crystal; symmetry; method; remark; result; experiment
Mg3(AsO4)2 (trimagnesium diarsenate); I-4; r²SCAN; -; "linear pressure coefficient of E_g 51.5 meV/GPa; calculated volume deformation potential of the band gap a_V -5.94 eV; calculated slope of the minimum direct gap vs. ln(V/V_0) -5.85 eV; bulk modulus of elasticity 115 GPa"; -
C2H10CeCl3O3; P-1; r²SCAN+rVV10; -; "linear pressure coefficient of E_g -10.8 meV/GPa; calculated volume deformation potential of the band gap a_V 0.18 eV; calculated slope of the minimum direct gap vs. ln(V/V_0) 0.17 eV; d(log moment)/d(log volume) 0.02; bulk modulus of elasticity 16.4 GPa"; -
Ba2 O2 Se1 Te1 Zn2; P3m1; r²SCAN; -; "linear pressure coefficient of E_g 45.2 meV/GPa; calculated volume deformation potential of the band gap a_V -2.28 eV; calculated slope of the minimum direct gap vs. ln(V/V_0) -2.28 eV; bulk modulus of elasticity 50.4 GPa"; -
Ca1 Cu1 Mg14 O16; P4/mmm; r²SCAN; -; "linear pressure coefficient of E_g -4.8 meV/GPa; calculated volume deformation potential of the band gap a_V 0.77 eV; bulk modulus of elasticity 161 GPa"; -
Co2 O9 Sr3 W1; C2/m; r²SCAN+U; -; "linear pressure coefficient of E_g -0.5 meV/GPa; calculated volume deformation potential of the band gap a_V 0.08 eV; calculated slope of the minimum direct gap vs. ln(V/V_0) -2.75 eV; d(log moment)/d(log volume) 0.06; bulk modulus of elasticity 160 GPa"; -
Co1 In1 La3 S7; P6_3; r²SCAN; -; "linear pressure coefficient of E_g -53.2 meV/GPa; calculated volume deformation potential of the band gap a_V 2.91 eV; calculated slope of the minimum direct gap vs. ln(V/V_0) 2.91 eV; d(log moment)/d(log volume) -0.02; bulk modulus of elasticity 54.8 GPa"; -
VSbO4 (vanadium antimonate); Pnna; r²SCAN; -; "linear pressure coefficient of E_g -35.6 meV/GPa; calculated volume deformation potential of the band gap a_V 2.81 eV; calculated slope of the minimum direct gap vs. ln(V/V_0) 3.98 eV; bulk modulus of elasticity 78.9 GPa"; -
Nd(NO3)(SO4)·3H2O; P2_1/m; r²SCAN+rVV10; 4f levels left out; "linear pressure coefficient of E_g 6.1 meV/GPa; calculated volume deformation potential of the band gap a_V -0.22 eV; bulk modulus of elasticity 36.3 GPa"; -
Ag1 As1 Na2; Cmcm; r²SCAN; -; "linear pressure coefficient of E_g -12.1 meV/GPa; calculated volume deformation potential of the band gap a_V 0.38 eV; calculated slope of the minimum direct gap vs. ln(V/V_0) -0.03 eV; bulk modulus of elasticity 31.7 GPa"; -
F6 Fe1 Sn1; P-1; r²SCAN+U; -; "linear pressure coefficient of E_g -17.6 meV/GPa; calculated volume deformation potential of the band gap a_V 0.33 eV; calculated slope of the minimum direct gap vs. ln(V/V_0) 0.33 eV; d(log moment)/d(log volume) -0.01; bulk modulus of elasticity 18.7 GPa"; -
yellow-phase rubidium tin triiodide; -; r²SCAN+rVV10; -; "linear pressure coefficient of E_g -59.6 meV/GPa; calculated volume deformation potential of the band gap a_V 1.00 eV; calculated slope of the minimum direct gap vs. ln(V/V_0) 0.98 eV; bulk modulus of elasticity 16.8 GPa"; -
As1 Li1 Mn1 O5; P-1; r²SCAN+U; -; "linear pressure coefficient of E_g 41.6 meV/GPa; calculated volume deformation potential of the band gap a_V -3.80 eV; calculated slope of the minimum direct gap vs. ln(V/V_0) -3.33 eV; d(log moment)/d(log volume) 0.24; bulk modulus of elasticity 91.2 GPa"; -
SrAgBiSe3; P21/m; r²SCAN+rVV10; -; "linear pressure coefficient of E_g 50.0 meV/GPa; calculated volume deformation potential of the band gap a_V -2.21 eV; calculated slope of the minimum direct gap vs. ln(V/V_0) -2.83 eV; bulk modulus of elasticity 44.2 GPa"; -
B4 Er1 Mo1; Pbam; r²SCAN; 4f levels left out; "linear pressure coefficient of E_g -4.8 meV/GPa; calculated volume deformation potential of the band gap a_V 1.09 eV; calculated slope of the minimum direct gap vs. ln(V/V_0) 0.76 eV; bulk modulus of elasticity 227 GPa"; -
C8H10N4Se2; C2/c; r²SCAN+rVV10; -; "linear pressure coefficient of E_g -65.4 meV/GPa; calculated volume deformation potential of the band gap a_V 0.84 eV; calculated slope of the minimum direct gap vs. ln(V/V_0) 0.84 eV; bulk modulus of elasticity 12.8 GPa"; -
LuVO4 (lutetium vanadate); Cmcm; r²SCAN; -; "linear pressure coefficient of E_g 0.8 meV/GPa; calculated volume deformation potential of the band gap a_V -0.06 eV; calculated slope of the minimum direct gap vs. ln(V/V_0) -0.06 eV; bulk modulus of elasticity 73.3 GPa"; LuVO4 (I41/amd): pressure slope of the gap 18.9 meV/GPa (by optical absorption, on a single crystal), bulk modulus 147 GPa (powder, high-pressure X-ray diffraction in methanol-ethanol)
HP-Bi2O3; P31c; r²SCAN; -; "linear pressure coefficient of E_g -22.2 meV/GPa; calculated volume deformation potential of the band gap a_V 0.92 eV; calculated slope of the minimum direct gap vs. ln(V/V_0) 0.92 eV; bulk modulus of elasticity 41.5 GPa"; bulk modulus 32.8 GPa (equation of state from high-pressure diffraction)
iridarsenite (iridium diarsenide); -; r²SCAN; -; "linear pressure coefficient of E_g 7.6 meV/GPa; calculated volume deformation potential of the band gap a_V -1.27 eV; calculated slope of the minimum direct gap vs. ln(V/V_0) -3.74 eV; bulk modulus of elasticity 167 GPa"; -
RhSbSe3; Pnma; r²SCAN; -; "linear pressure coefficient of E_g -36.9 meV/GPa; calculated volume deformation potential of the band gap a_V 1.57 eV; calculated slope of the minimum direct gap vs. ln(V/V_0) 1.02 eV; bulk modulus of elasticity 42.5 GPa"; -
Au1 Cs1 K2 O2; Pnma; r²SCAN; -; "linear pressure coefficient of E_g 49.1 meV/GPa; calculated volume deformation potential of the band gap a_V -1.40 eV; calculated slope of the minimum direct gap vs. ln(V/V_0) -1.49 eV; bulk modulus of elasticity 28.6 GPa"; -
In2GaF5; I4mm; r²SCAN+rVV10; -; "linear pressure coefficient of E_g -255 meV/GPa; calculated volume deformation potential of the band gap a_V 3.98 eV; bulk modulus of elasticity 15.6 GPa"; -
F2 Mg2 O3 Se1; Pnma; r²SCAN; -; "linear pressure coefficient of E_g 12.3 meV/GPa; calculated volume deformation potential of the band gap a_V -0.94 eV; calculated slope of the minimum direct gap vs. ln(V/V_0) -0.97 eV; bulk modulus of elasticity 76.6 GPa"; -
YAlO3; Imma; r²SCAN; -; "linear pressure coefficient of E_g 2.2 meV/GPa; calculated volume deformation potential of the band gap a_V -0.45 eV; calculated slope of the minimum direct gap vs. ln(V/V_0) -0.45 eV; bulk modulus of elasticity 205 GPa"; YAlO3 (GdFeO3-type perovskite, Pnma): bulk modulus 192 GPa (isothermal, from high-pressure compression)
Mg6CrN5; P63/mcm; r²SCAN; -; "linear pressure coefficient of E_g -2.7 meV/GPa; calculated volume deformation potential of the band gap a_V 0.29 eV; calculated slope of the minimum direct gap vs. ln(V/V_0) 0.15 eV; d(log moment)/d(log volume) 0.27; bulk modulus of elasticity 108 GPa"; -
CBrF3; P21/c; r²SCAN+rVV10; -; "linear pressure coefficient of E_g -142 meV/GPa; calculated volume deformation potential of the band gap a_V 1.23 eV; calculated slope of the minimum direct gap vs. ln(V/V_0) 1.10 eV; bulk modulus of elasticity 8.7 GPa"; -
Ag3 In1 Te4 Zr1; P-43m; r²SCAN+rVV10; -; "linear pressure coefficient of E_g -156 meV/GPa; calculated volume deformation potential of the band gap a_V 4.93 eV; calculated slope of the minimum direct gap vs. ln(V/V_0) 4.86 eV; bulk modulus of elasticity 31.6 GPa"; -
H3 N1 O6 Sr2; P-62m; r²SCAN; -; "linear pressure coefficient of E_g -37.4 meV/GPa; calculated volume deformation potential of the band gap a_V 2.28 eV; calculated slope of the minimum direct gap vs. ln(V/V_0) 3.26 eV; bulk modulus of elasticity 60.8 GPa"; -
Hf2 N2 Se1; P6_3/mmc; r²SCAN; -; "linear pressure coefficient of E_g -1.1 meV/GPa; calculated volume deformation potential of the band gap a_V 0.18 eV; calculated slope of the minimum direct gap vs. ln(V/V_0) -1.10 eV; bulk modulus of elasticity 169 GPa"; -
C22H18O6; C2; r²SCAN+rVV10; -; "linear pressure coefficient of E_g -46.2 meV/GPa; calculated volume deformation potential of the band gap a_V 0.69 eV; calculated slope of the minimum direct gap vs. ln(V/V_0) 0.67 eV; bulk modulus of elasticity 14.9 GPa"; -
Mg6HfO8; Fm-3m; r²SCAN; -; "linear pressure coefficient of E_g 61.9 meV/GPa; calculated volume deformation potential of the band gap a_V -8.54 eV; calculated slope of the minimum direct gap vs. ln(V/V_0) -8.58 eV; bulk modulus of elasticity 138 GPa"; -
C16H14MnN8; P21/c; r²SCAN+rVV10; -; "linear pressure coefficient of E_g -25.0 meV/GPa; calculated volume deformation potential of the band gap a_V 0.24 eV; calculated slope of the minimum direct gap vs. ln(V/V_0) 0.24 eV; d(log moment)/d(log volume) -0.05; bulk modulus of elasticity 9.6 GPa"; -
O17 Pb15 Ti1; Pmm2; r²SCAN+rVV10; -; "linear pressure coefficient of E_g -129 meV/GPa; calculated volume deformation potential of the band gap a_V 3.76 eV; bulk modulus of elasticity 29.1 GPa"; -